DFT results

Crystal, Space group, Functional, Remark, Result, experimental value
Na₃AlCr₂O₆, "C2/m, monoclinic", r²SCAN+U, -, largest atomic magnetic moment 2.44 μB; Js 0.00 T; energy of the lowest non-ferromagnetic order relative to the ferromagnetic state -21 meV per magnetic atom, -
CsFe2P2, I4/mmm, r²SCAN+rVV10, -, largest atomic magnetic moment 2.46 μB; Js 0.00 T; modulus of the electron spin polarization P(EF) 0.0 %; energy of the lowest non-ferromagnetic order relative to the ferromagnetic state -228 meV per magnetic atom, -
TaNb₂MoS₈, "Cm, monoclinic", r²SCAN+rVV10, -, largest atomic magnetic moment 0.23 μB; Js 0.05 T; modulus of the electron spin polarization P(EF) 24 %; energy of the lowest non-ferromagnetic order relative to the ferromagnetic state 0.0 meV per magnetic atom, -
LiGd₂ZnAl₂, "C2/m, monoclinic", DFT-r2SCAN, -, largest atomic magnetic moment 7.42 μB; Js 0.00 T; modulus of the electron spin polarization P(EF) 0.0 %; energy of the lowest non-ferromagnetic order relative to the ferromagnetic state -54 meV per magnetic atom, -
Cr₄Se₃S₃, "R3, rhombohedral", DFT-r2SCAN, -, largest atomic magnetic moment 2.84 μB; Js 0.00 T; energy of the lowest non-ferromagnetic order relative to the ferromagnetic state -6 meV per magnetic atom, -
CaEuZr₂O₆, "Pmc2₁, orthorhombic", DFT-r2SCAN, -, largest atomic magnetic moment 6.64 μB; Js 0.00 T; energy of the lowest non-ferromagnetic order relative to the ferromagnetic state -2 meV per magnetic atom, -
CoPd₈, "I4/mmm, tetragonal", DFT-r2SCAN, -, largest atomic magnetic moment 2.36 μB; Js 0.42 T; modulus of the electron spin polarization P(EF) 48 %; energy of the lowest non-ferromagnetic order relative to the ferromagnetic state 63 meV per magnetic atom, -
FeRuSb₄, "P2/m, monoclinic", DFT-r2SCAN, -, largest atomic magnetic moment 1.68 μB; Js 0.00 T; modulus of the electron spin polarization P(EF) 0.0 %; energy of the lowest non-ferromagnetic order relative to the ferromagnetic state -38 meV per magnetic atom, -
MnBeAs, "P4/nmm, tetragonal", r²SCAN+rVV10, -, largest atomic magnetic moment 3.90 μB; Js 1.15 T; modulus of the electron spin polarization P(EF) 53 %; energy of the lowest non-ferromagnetic order relative to the ferromagnetic state 26 meV per magnetic atom, -
Ba₃FeOsO₇, "Cm, monoclinic", r²SCAN+U, the magnetic order is undecided, largest atomic magnetic moment 3.58 μB; Js 0.11 T; energy of the lowest non-ferromagnetic order relative to the ferromagnetic state -136 meV per magnetic atom, -
Ba4Fe3TiO12, Cm, DFT-r2SCAN, -, largest atomic magnetic moment 3.72 μB; Js 0.00 T; energy of the lowest non-ferromagnetic order relative to the ferromagnetic state -83 meV per magnetic atom, -
ThCr2Si2-type TlCo₂S₂, "I4/mmm, tetragonal", DFT-PBE, -, largest atomic magnetic moment 0.79 μB; Js 0.23 T; modulus of the electron spin polarization P(EF) 36 %; energy of the lowest non-ferromagnetic order relative to the ferromagnetic state 4 meV per magnetic atom, "ordered moment 0.82 μB (for Co, saturated moment per Co), net moment 0.328 μB/atom (from the saturation magnetisation)"
K₃CoF₆, "C2/c, monoclinic", r²SCAN+U, the magnetic order is undecided, largest atomic magnetic moment 3.15 μB; Js 0.00 T; energy of the lowest non-ferromagnetic order relative to the ferromagnetic state 0.0 meV per magnetic atom, -
LiCa₄MnRu₂O₁₂, "P2₁/c, monoclinic", r²SCAN+U, the magnetic order is undecided, largest atomic magnetic moment 2.55 μB; Js 0.11 T; modulus of the electron spin polarization P(EF) 100 %; energy of the lowest non-ferromagnetic order relative to the ferromagnetic state -19 meV per magnetic atom, -
RbRuIF₅, "P2₁/m, monoclinic", r²SCAN+rVV10, -, largest atomic magnetic moment 1.29 μB; Js 0.00 T; energy of the lowest non-ferromagnetic order relative to the ferromagnetic state -21 meV per magnetic atom, -
Cm₃Pd₂Ga₅Al₄, "C2/m, monoclinic", DFT-r2SCAN, -, largest atomic magnetic moment 6.96 μB; Js 0.00 T; modulus of the electron spin polarization P(EF) 0.0 %; energy of the lowest non-ferromagnetic order relative to the ferromagnetic state -11 meV per magnetic atom, -
K2TcOCl4, P4/mmm, r²SCAN+rVV10, -, largest atomic magnetic moment 1.33 μB; Js 0.00 T; energy of the lowest non-ferromagnetic order relative to the ferromagnetic state -277 meV per magnetic atom, -
Na2TiTaS4, P2/m, DFT-r2SCAN, -, largest atomic magnetic moment 0.84 μB; Js 0.00 T; modulus of the electron spin polarization P(EF) 0.0 %; energy of the lowest non-ferromagnetic order relative to the ferromagnetic state -38 meV per magnetic atom, -
Cs₂ZnVF₆, "Fm3̄m, cubic", r²SCAN+U, the magnetic order is undecided, largest atomic magnetic moment 2.34 μB; Js 0.23 T; energy of the lowest non-ferromagnetic order relative to the ferromagnetic state 0.0 meV per magnetic atom, -
Gd₃Ir₇B₂, "R3̄m, rhombohedral", DFT-r2SCAN, -, largest atomic magnetic moment 7.11 μB; Js 1.31 T; modulus of the electron spin polarization P(EF) 2 %; energy of the lowest non-ferromagnetic order relative to the ferromagnetic state 11 meV per magnetic atom, -
MgFeF₆, "P1̄, triclinic", r²SCANh, -, largest atomic magnetic moment 3.23 μB; Js 0.00 T; energy of the lowest non-ferromagnetic order relative to the ferromagnetic state -2 meV per magnetic atom, -
LuMnFeO₄, "P2/m, monoclinic", DFT-r2SCAN, -, largest atomic magnetic moment 3.84 μB; Js 0.00 T; energy of the lowest non-ferromagnetic order relative to the ferromagnetic state -222 meV per magnetic atom, -
UNi₂B₂C, "I4/mmm, tetragonal", DFT-r2SCAN, -, largest atomic magnetic moment 1.63 μB; Js 0.00 T; modulus of the electron spin polarization P(EF) 0.0 %; energy of the lowest non-ferromagnetic order relative to the ferromagnetic state -82 meV per magnetic atom, -
Mn₂Fe₂Zn, "P4/nmm, tetragonal", DFT-r2SCAN, -, largest atomic magnetic moment 3.64 μB; Js 0.00 T; modulus of the electron spin polarization P(EF) 0.0 %; energy of the lowest non-ferromagnetic order relative to the ferromagnetic state -100 meV per magnetic atom, -